Simulation summary

compound  symmetry  case  theory  remark  result  observed
LaI$_{2}$F  R3m  -  r²SCAN+rVV10  -  heat of formation -2.7 eV atom⁻¹  -
C$_{7}$H$_{4}$CdN$_{4}$O$_{3}$  P2$_{1}$/c  -  r²SCAN+rVV10  -  elastic modulus c$_{46}$ 4.7 GPa  -
SnAu$_{2}$Ba$_{2}$ (100) surface  Immm  7.1 Å thin film  hybrid DFT (HSE06)  doubtful  electronic density of states near the Fermi level (within about 0.2 eV) 0.400 states/eV per atom  -
Cu2Sb-type MnAlGe  P4/nmm  -0.5% uniaxial strain along [100]  DFT (r2SCAN)  -  net magnetic moment μ 0.8 μ_B/atom  unstrained MnAlGe (Cu2Sb type, P4/nmm): saturation moment per atom = 0.567 μB
Tm2CdGe2  P4/mbm  (211) surface  DFT (r2SCAN)  -  specific surface energy 1.1 J/m²  -
ordered Mg$_{0.5}$Cd$_{0.5}$O  R3m  -  DFT (LDA)  -  cell volume per atom 14 A^3/atom  -
In$_{2}$Bi$_{2}$Te$_{5}$ (10-11) surface  P-3m1  top layer Te, then Te, Bi, In and Te  r²SCAN+rVV10  -  scalar surface stress ½ Tr f (positive if tensile) 0.2 N/m  -
SrCaS$_{2}$O$_{8}$  Pmmn  -  a hybrid's calculation of manganese's light (HSE06 ΔSCF on r²SCAN+U's structure, scaled to measurement)  -  luminescence energy of divalent manganese 2.55 eV  -
VP$_{2}$  C2/m  +1.6% strain along the [001] axis, no transverse cell relaxation  PET-MAD-S 1.6 (machine-learned potential)  -  strain energy E$_{s}$ 3.558 meV/atom; longitudinal stress in uniaxial tension (+) or compression (−) 5.186 GPa  -
ordered Hf$_{0.5}$Zr$_{1.5}$C  P-3m1  P incorporated on the C sublattice (next to 6 Zr), site fraction 1/12  DFT (PBEsol)  doubtful: the average over energy may be far from the value at the Fermi level itself, and can even change the other way  electronic density of states near the Fermi level (within about 0.4 eV) 0.816 states/eV per atom  -
Ce3ONS2  C2/m  -  DFT (r2SCAN)  -  heat of formation -2.6 eV atom⁻¹  -
C5H10N2O5  C2/c  at 0.5 GPa  vdW-DF2  -  electron band mass 7.32 mₑ  -
CeLaBr$_{6}$  P-6  -  r²SCAN+U  -  conduction-band density-of-states effective mass 18 mₑ; effective density of states in the conduction band at 300 K 2e+21 cm⁻³; gap to the next-higher conduction band in the same spin channel 0.00 eV; separation between E$_{c}$↑ and E$_{c}$↓ 0.89 eV; hole effective mass m$_{p}$* 33 mₑ; hole DOS mass m$_{dh}$ 13 mₑ  -
Pb$_{3}$U  Pm-3m  -  DFT (r2SCAN)  -  Pb-site V$_{zz}$ 42.4 ×10²¹ V/m²; Pb-site field-gradient asymmetry parameter 0.00  -
Ru$_{3}$NbTaTi (110) surface  P4mm  8.6 Å thin film  HSE03  -  WF 4.7 eV  -
HgAsO$_{3}$  P-31m  -  r²SCAN+rVV10  -  calculated bandgap energy 1.9 eV  -